Simulation summary

Within HSE06+BSE, coesite (SiO2) (C2/c) is found to have an exciton binding energy (lowest direct state) of 1.016 eV and an index of refraction at 589 nm (excitons included) of 1.644. In the lab, it shows a refractive index of 1.595 (coesite, at 589 nm, mean index, natural mineral). In the lab, SiO2 (α-quartz, P3121) shows an exciton binding energy of 0.6 eV (single crystal, approximate, absorption edge minus first exciton peak).
Within G0W0+BSE, carbonyl sulfide (COS) (R3m, no. 160) is found to have an exciton binding energy (lowest direct state) of 4.194 eV, a lowest bright exciton energy of 7.575 eV and an index of refraction at 589 nm (excitons included) of 1.580. Experimentally, COS (R3m) has a refractive index of 1.574 (film, at 670 nm, 50 K, two-angle laser interferometry).
Within HSE06+BSE, AlNbO4 (F-43m) is found to have an exciton binding energy (lowest direct state) of 2.869 eV, a lowest bright exciton energy of 4.184 eV and an index of refraction at 589 nm (excitons included) of 1.614.
CaSrBaF$_{6}$ (Imm2, no. 44) was studied in G0W0+BSE, where its exciton binding energy (lowest direct state) equals 1.194 eV, its lowest bright exciton energy equals 8.881 eV and its index of refraction at 589 nm (excitons included) equals 1.507. As measured, CaSrBaF6 (alloy, Fm-3m) has a refractive index of 1.4527 (at 633 nm, prism refractometer).
Cs$_{2}$SbOF$_{5}$ (I4mm, no. 107) (fixed Cs$_{2}$BiOF$_{5}$ cell) was studied in G0W0+BSE, where its exciton binding energy (lowest direct state) equals 3.122 eV, its lowest bright exciton energy equals 3.763 eV and its index of refraction at 589 nm (excitons included) equals 1.461.
ScInF6 (Fm-3m, #225) was studied in G0W0+BSE, where its exciton binding energy (lowest direct state) equals 2.186 eV, its lowest bright exciton energy equals 8.817 eV and its index of refraction at 589 nm (excitons included) equals 1.438.
ScLuC$_{3}$N$_{6}$ (R3, no. 146) was studied in HSE06+BSE (remark: doubtful), where its exciton binding energy (lowest direct state) equals 0.903 eV, its lowest bright exciton energy equals 3.687 eV, its strong-absorption onset (α = 10 μm⁻¹) equals 3.554 eV, its optical reflectance for 589 nm light equals 13.73 % and its index of refraction n for 589 nm light equals 2.178.
Within HSE06+BSE, B1 sodium fluoride is found to have an exciton binding energy (lowest direct state) of 1.909 eV, a lowest bright exciton energy of 6.723 eV and an index of refraction at 589 nm (excitons included) of 1.415. In experiments on it, the exciton binding energy is 0.8 eV (tightly bound (Frenkel) exciton) and the refractive index is 1.327 (villiaumite, at 589 nm).